DFT results

Within BEEF-vdW, orthorhombic GaIn2Sc3N6 (Amm2) is found to have an average volume per atom of 11.9 Å³ per atom.

Within rev-vdW-DF2, trigonal PtGe2Te2I4 (P-3m1) is found to have an average volume per atom of 32.2 Å³ per atom.

Within revTPSS, tetragonal BeLiNaGeSe4 (I-4) (under uniaxial strain of +0.5% in the [001] direction) is found to have an average volume per atom of 23.2 Å³ per atom.

Within hybrid DFT (HSE06), rhombohedral CoLa2SrBaTe2O12 (R3) is found to have an average volume per atom of 13.5 Å³ per atom.

cubic Sn3Al2Cd3As8 (I-43m) was studied in r²SCAN+rVV10, where its average volume per atom equals 26.7 Å³ per atom.

trigonal NiSe (nickel selenide) (P-3m1) was studied in r²SCAN+rVV10, where its average volume per atom equals 18.4 Å³ per atom. Experimentally, NiSe (P63/mmc) has a volume of 15.51 Å³/atom (diffraction).

Within DFT (r2SCAN), tetragonal BeMoO4 (beryllium molybdate) (I-4) is found to have an average volume per atom of 19.1 Å³ per atom.

Within hybrid DFT (HSE06), orthorhombic In2Ca2O5 (Pnma) is found to have an average volume per atom of 14.2 Å³ per atom.

Within DFT (r2SCAN), triclinic Zn2Ba2Se3S (P1) is found to have an average volume per atom of 34.6 Å³ per atom.

monoclinic Pd3LaP2 (C2/m) was studied in DFT (r2SCAN), where its average volume per atom equals 17.3 Å³ per atom.

Within PBE0, NaMgZnAlS4 (I-4) is found to have an average volume per atom of 22.0 Å³ per atom.

Within DFT (r2SCAN), trigonal Mg2Rb2Si2O7 (P-31m) is found to have an average volume per atom of 11.9 Å³ per atom.

Within DFT (PBEsol), orthorhombic RhPd2Ni3Ca6 (Immm) is found to have an average volume per atom of 19.6 Å³ per atom.

Within hybrid DFT (HSE06), monoclinic PbSi3C3Sn (Pm) is found to have an average volume per atom of 15.5 Å³ per atom.

orthorhombic PuHgCs2Cl6 (Pmmn) was studied in r²SCAN+rVV10, where its average volume per atom equals 38.3 Å³ per atom.

Within DFT (r2SCAN), monoclinic Pd8Sb2Te (C2/m) is found to have an average volume per atom of 17.1 Å³ per atom.

Within DFT (PBEsol), TaSi3C4 (Amm2) is found to have an average volume per atom of 11.4 Å³ per atom.

trigonal Ce2KI6 (P-31m) was studied in r²SCAN+U, where its average volume per atom equals 49.9 Å³ per atom.

cubic IrFeTaTi (F-43m) was studied in DFT (r2SCAN), where its average volume per atom equals 14.9 Å³ per atom.

FeSi (Pm-3m) was studied in MS-PBEl, where its average volume per atom equals 10.2 Å³ per atom.

Within r²SCAN+rVV10, monoclinic La5SbTe5 (C2/m) is found to have an average volume per atom of 36.7 Å³ per atom.

tetragonal Al2GaTlAs4 (P-421m) was studied in r²SCAN+rVV10, where its average volume per atom equals 24.4 Å³ per atom.

Within DFT (r2SCAN), monoclinic YSb3O9 (P21/m) is found to have an average volume per atom of 12.2 Å³ per atom.

GeO2 (Fm-3m) was studied in DFT (PBEsol), where its average volume per atom equals 9.1 Å³ per atom. Experiment gives GeO2 (P42/mnm) a volume of 9.22 Å³/atom (diffraction).

Within r²SCAN+rVV10, monoclinic GeSiSe4 (P21/c) is found to have an average volume per atom of 29.2 Å³ per atom.

Within r²SCAN+rVV10, Ag2InBS4 (I-4) is found to have an average volume per atom of 19.9 Å³ per atom.

Within r²SCAN+D3(BJ)-ATM, monoclinic In6CdZn2Y3 (C2/m) is found to have an average volume per atom of 22.6 Å³ per atom.

Within PET-OMAD-S (machine-learned potential), Hf3TiC2S2 (P-3m1) is found to have an average volume per atom of 13.9 Å³ per atom.

Within DFT (r2SCAN), hexagonal Sc3N (P63/mcm) is found to have an average volume per atom of 19.2 Å³ per atom.

cubic La3Te4 (I-43d) was studied in DFT (r2SCAN), where its average volume per atom equals 32.8 Å³ per atom. In the lab, it shows a volume of 31.88 Å³/atom (diffraction).

Within DFT (r2SCAN), monoclinic GaMg2Si (P21/m) is found to have an average volume per atom of 19.2 Å³ per atom.

Within DFT (r2SCAN), tetragonal Pt2CoTi3 (P4/mmm) is found to have an average volume per atom of 14.7 Å³ per atom.